Computed values

The point defect Hg_{S} in HgMgS2 (P3m1, #156) (1a (0, 0, 0.63), allowed μi giving the lowest defect ΔHf) was studied in r2SCAN with HSE06 band edges, where its formation energy with Fermi level at valence band top (charge +2) equals -1.07 eV, its formation energy with Fermi level at valence band top (charge +1) equals 0.51 eV, its formation energy with Fermi level at valence band top (charge 0) equals 1.63 eV, its formation energy with Fermi level at valence band top (charge -1) equals 3.81 eV and its formation energy with Fermi level at valence band top (charge -2) equals 6.06 eV.

Within r2SCAN meta-GGA, ScCo6Si6 (P6/mmm) is found to have a resistivity times mean free path along worst axis of 52.8 ×10⁻¹⁶ Ω m².

stannite-type SnHgCu2Te4 was studied in PET-OMAD-S (machine-learned potential), where its bulk modulus equals 48 GPa.

rhombohedral PdCoO2(0001) deposited on trigonal GaPO4(0001) was studied in r2SCAN+rVV10 with HSE06 band edges (remark: this method failed a lab check: a barrier's change between two metals on one substrate), where its electron barrier equals 2.24 eV and its hole barrier equals 4.48 eV.

When Cu2ZnGeTe4 (I-4) is measured, the thermal conductivity is 3.8 W/(m K) (295 K, less the electrons' part, lattice part). Cu2ZnGeTe4 (I-4) (at 300 K) was studied in r2SCAN+rVV10, where its lattice thermal conductivity equals 10 W/(m K), its isotopically pure lattice thermal conductivity equals 11 W/(m K), its lattice thermal conductivity in 100 nm grains equals 4.4 W/(m K), its lattice thermal diffusivity equals 6.9 mm²/s, its isochoric heat capacity equals 1.49 MJ/(m³ K) and its heat capacity weighted anharmonic linewidth percent of frequency equals 1.1.

Within r2SCAN meta-GGA, Y5Ge3O (P6_3/mcm, #193) is found to have an interband ε2 (3 eV) of 13 and an interband ε2 (5 eV) of 9.2.

SnZn3Zr2 (Fmmm, #69) was studied in r2SCAN meta-GGA, where its field gradient Vzz (Sn) equals 5.01 ×10²¹ V/m² and its field gradient's asymmetry (Sn) equals 0.04.

CaSrOTe (P4/nmm, #129) was studied in r2SCAN meta-GGA, where its shear modulus equals 21.9 GPa, its Young's modulus equals 57.5 GPa, its Poisson ratio equals 0.31, its density equals 4.50 g/cm³, its hydrostatic bulk modulus equals 49.8 GPa and its universal anisotropy index equals 8.4.

Within MACE-MPA-0 (machine-learned potential), Mn2Cr3AlSe8 (R-3m) is found to have a bulk modulus of 68 GPa.

Au2CrO2 (P-3m1) was studied in HSE06 hybrid DFT, where its volume equals 13 Å³/atom.

an Al2AsP(1 1 2) slab (P-4m2, #115) was studied in r2SCAN meta-GGA, where its surface ionization energy equals 5.8 eV.

Within r2SCAN meta-GGA, Ba2CaB2O6 (C2/m, #12) is found to have a rms displacement along one axis at 298 K (Ba) of 0.091 Å, a rms displacement along one axis at 298 K (Ca) of 0.080 Å, a rms displacement along one axis at 298 K (B) of 0.081 Å and a rms displacement along one axis at 298 K (O) of 0.102 Å.

Within r2SCAN meta-GGA, VHf3C2As2 (P3m1, #156) is found to have a band centre from the Fermi level (filled shells, As 4s) of -11.23 eV, an electrons per atom (filled shells, As 4p) of 3.7 and a band centre from the Fermi level (filled shells, As 4p) of -3.24 eV.

RuMgBaP (P4/nmm, #129) was studied in r2SCAN+rVV10 (remark: elastically unstable), where its elastic constant (C11) equals 107 GPa, its elastic constant (C12) equals 52.5 GPa, its elastic constant (C13) equals 18.5 GPa, its elastic constant (C33) equals 70.5 GPa, its elastic constant (C44) equals -4.3 GPa and its elastic constant (C66) equals 69.0 GPa.

Within r2SCAN meta-GGA, Sc5RuGa4 (P4/mmm) is found to have a reflectance (450 nm) of 56 %, a reflectance (550 nm) of 56 %, a reflectance (633 nm) of 59 % and a reflectance (650 nm) of 59 %.

Within r2SCAN meta-GGA, BiPd4Mn (C2/m, #12) is found to have an elastic constant (C46) of -11.6 GPa.

Within r2SCAN+U, BaCoAtO6 (P312) is found to have an energy above hull of 35 meV/atom, a density of 6.12 g/cm³ and a formation energy with spin-orbit coupling of -1.207 eV/atom.

Within r2SCAN meta-GGA, AlZnCu6 (P-6m2, #187) is found to have a volume of 12 Å³/atom.

W2InLiO8 (C2/c, #15) (calculated at 300 K) was studied in r2SCAN meta-GGA, where its median speed (heat carriers along the best direction) equals 1.9 km/s and its median lifetime (heat carriers along the best direction) equals 8.7 ps.

PtCu2Cl6 (R-3, #148) was studied in HSE06 hybrid DFT, where its calculated least direct gap equals 2.09 eV, its calculated band gap with spin-orbit coupling equals 1.95 eV and its calculated least direct gap with spin-orbit coupling equals 2.12 eV.

Within r2SCAN meta-GGA, VUC2 (Pnma, #62) is found to have a mean Bader charge (U) of 1.90 e, a mean Bader charge (V) of 1.44 e and a mean Bader charge (C) of -1.67 e.

B2NP (Pmn2_1, #31) was studied in GW (G0W0@HSE06), where its calculated smallest direct gap equals 1.864 eV.

Within r2SCAN meta-GGA, TiLuSi (P4/nmm, #129) is found to have a quadrupole coupling size (Ti) of 4.63 MHz, a highest NQR line (Ti) of 0.993 MHz, a field gradient Vzz (Si) of 0.23 ×10²¹ V/m² and a field gradient's asymmetry (Si) of 0.00.

VIrTe4 (Cm, #8) was studied in r2SCAN+rVV10, where its calculated layer band gap equals 0.13 eV, its calculated layer least direct gap equals 0.20 eV and its calculated layer band gap with spin-orbit coupling equals 0.00 eV.